DFT results

According to r2SCAN, chalcopyrite CuInS2 in I-42d, No. 122 has a wavenumber of the lowest-lying optical phonon at the Brillouin zone centre (negative if imaginary) of 71.98 cm^-1.
At the MACE-MPA-0 (machine-learned potential) level, ZrGaAl2 in I4/mmm, No. 139 shows a wavenumber of the lowest-lying optical phonon at the Brillouin zone centre (negative if imaginary) of 72.22 cm^-1.
According to PET-OMat-S (machine-learned potential), ScYN2 in P4mm, No. 99 has a wavenumber of the lowest-lying optical phonon at the Brillouin zone centre (negative if imaginary) of 34.79 cm^-1.
At the PBEsol level, TiTa4 in R-3m (-1.2% biaxial strain in the (0001) plane) shows a wavenumber of the lowest-lying optical phonon at the Brillouin zone centre (negative if imaginary) of 96.63 cm^-1.
According to HSE06, delafossite AgInO2 in R-3m, No. 166 (+2.4% strain applied along the [1-100] axis) has a wavenumber of the lowest-lying optical phonon at the Brillouin zone centre (negative if imaginary) of 82.27 cm^-1.
According to optB88-vdW, CoSi2 in I4/mcm, No. 140 (at 1.5 gigapascals) has a wavenumber of the lowest-lying optical phonon at the Brillouin zone centre (negative if imaginary) of 176.0 cm^-1.
At the r2SCAN level, GaAl2N3 in Imm2, No. 44 (at 5 gigapascals) shows a wavenumber of the lowest-lying optical phonon at the Brillouin zone centre (negative if imaginary) of 220.8 cm^-1, an average ε_∞ of 4.558 and a long-wavelength index of refraction (isotropic average) of 2.135. Measurements on GaAl2N3 (alloy, P63mc) find a refractive index of 2.211 (film, along c, prism coupling at 632.8 nm).
According to rVV10, In2PbGeTe2 in Cm, No. 8 (biaxially strained by +1% in the (001) plane) has a wavenumber of the lowest-lying optical phonon at the Brillouin zone centre (negative if imaginary) of 24.78 cm^-1.
According to PBEsol, CsRb3AuICl2 in Pm, No. 6 has a wavenumber of the lowest-lying optical phonon at the Brillouin zone centre (negative if imaginary) of 24.07 cm^-1, an average ε_∞ of 2.889 and a long-wavelength index of refraction (isotropic average) of 1.700.
At the PBEsol level, CaLaNi2As2 in P-3m1, No. 164 shows a wavenumber of the lowest-lying optical phonon at the Brillouin zone centre (negative if imaginary) of 74.97 cm^-1, a basal-plane ρ_e-ph at 300 K of 13.45 micro-ohm cm, an electron-phonon coupling parameter of 0.194 and an electron mean free path (EMFP) at 300 K of 13.09 nm.
At the CHGNet 0.3.0 (machine-learned potential) level, FeTaF6 in Fm-3m, No. 225 (-2% strain applied along the [001] axis) shows a wavenumber of the lowest-lying optical phonon at the Brillouin zone centre (negative if imaginary) of -64.68 cm^-1.
At the PBEsol level, CsRb2NbSe3Te in Cm, No. 8 (+3% uniaxial deformation along [010], cell otherwise fixed) shows a wavenumber of the lowest-lying optical phonon at the Brillouin zone centre (negative if imaginary) of 26.85 cm^-1.
At the SevenNet-l3i5 (machine-learned potential) level, Ru2Co in P63/mmc, No. 194 shows a wavenumber of the lowest-lying optical phonon at the Brillouin zone centre (negative if imaginary) of -39.69 cm^-1.
At the r2SCAN level, LiCdBiF6 in P3, No. 143 shows a wavenumber of the lowest-lying optical phonon at the Brillouin zone centre (negative if imaginary) of 65.69 cm^-1, an average ε_∞ of 2.949, a long-wavelength index of refraction (isotropic average) of 1.717 and an optical anisotropy Δn (n_e − n_o) of 0.045.
According to PET-OMAD-S (machine-learned potential), Ta2BP in P63/mmc, No. 194 has a wavenumber of the lowest-lying optical phonon at the Brillouin zone centre (negative if imaginary) of 95.29 cm^-1.
At the SevenNet-l3i5 (machine-learned potential) level, ScCdGaAl in Pmmm, No. 47 shows a wavenumber of the lowest-lying optical phonon at the Brillouin zone centre (negative if imaginary) of 82.60 cm^-1.
According to rVV10, CdSnS3 in R-3 (on the lattice of ZnSnS3) has a wavenumber of the lowest-lying optical phonon at the Brillouin zone centre (negative if imaginary) of 36.02 cm^-1.
At the PBEsol level, LuLi2GaS4 in I-4, No. 82 shows a wavenumber of the lowest-lying optical phonon at the Brillouin zone centre (negative if imaginary) of 83.90 cm^-1, an average ε_∞ of 4.710, a long-wavelength index of refraction (isotropic average) of 2.170 and an optical anisotropy Δn (n_e − n_o) of 0.058.
According to PET-OMat-S (machine-learned potential), Sr2MgZn in P4/mmm (+2.25% shear strain between [100] and [001]) has a wavenumber of the lowest-lying optical phonon at the Brillouin zone centre (negative if imaginary) of 73.45 cm^-1.
According to MACE-MPA-0 (machine-learned potential), NbIrCuPt in Pmmm, No. 47 has a wavenumber of the lowest-lying optical phonon at the Brillouin zone centre (negative if imaginary) of 98.07 cm^-1.
According to HSE06, CoCu2Sn2 in P3m1, No. 156 (at 16 gigapascals) has a wavenumber of the lowest-lying optical phonon at the Brillouin zone centre (negative if imaginary) of 119.7 cm^-1.
At the r2SCAN+D3(BJ) level, Hf3SSe4Te in P3m1, No. 156 (-1% strain applied along the [11-20] axis) shows a wavenumber of the lowest-lying optical phonon at the Brillouin zone centre (negative if imaginary) of 17.31 cm^-1.
According to PET-OMAD-S (machine-learned potential), Hf2Ti2O in P4/mmm, No. 123 (+1% strain applied along the [110] axis) has a wavenumber of the lowest-lying optical phonon at the Brillouin zone centre (negative if imaginary) of 124.1 cm^-1.
According to PBEsol, CsLiSe in P4/nmm, No. 129 has a wavenumber of the lowest-lying optical phonon at the Brillouin zone centre (negative if imaginary) of 55.86 cm^-1, an average ε_∞ of 4.602, a linear CTE α_avg (300 K) of 29.88 ppm/K, a CTE perpendicular to c at 300 K of 31.85 ppm/K, an α_c at 300 K of 25.92 ppm/K and a Grüneisen parameter at 300 K of 1.320.
At the HSE06 level, TiNi2Si2 in I4/mmm shows a wavenumber of the lowest-lying optical phonon at the Brillouin zone centre (negative if imaginary) of 150.9 cm^-1.
At the PET-OMat-S (machine-learned potential) level, Mg2Sc2Cu4B in I4/mmm, No. 139 shows a wavenumber of the lowest-lying optical phonon at the Brillouin zone centre (negative if imaginary) of -30.66 cm^-1.
According to PET-OMat-S (machine-learned potential), CsAgSnCl6 in P312, No. 149 has a wavenumber of the lowest-lying optical phonon at the Brillouin zone centre (negative if imaginary) of 22.10 cm^-1.
At the HSE12 level, gray antimony (Sb) shows a wavenumber of the lowest-lying optical phonon at the Brillouin zone centre (negative if imaginary) of 136.7 cm^-1.
At the HSE06 level, InTeS in Cmcm, No. 63 (at 1.5 gigapascals) shows a wavenumber of the lowest-lying optical phonon at the Brillouin zone centre (negative if imaginary) of -54.68 cm^-1.
According to r2SCAN, Sn3PbSi2 in Imm2 (on the lattice of Sn3GeSi2) has a wavenumber of the lowest-lying optical phonon at the Brillouin zone centre (negative if imaginary) of 18.54 cm^-1.
According to SevenNet-l3i5 (machine-learned potential), KSr2O6I in R-3 has a wavenumber of the lowest-lying optical phonon at the Brillouin zone centre (negative if imaginary) of 98.83 cm^-1.
According to PET-OMat-S (machine-learned potential), CaPdGa2Si in I4mm, No. 107 has a wavenumber of the lowest-lying optical phonon at the Brillouin zone centre (negative if imaginary) of 109.1 cm^-1.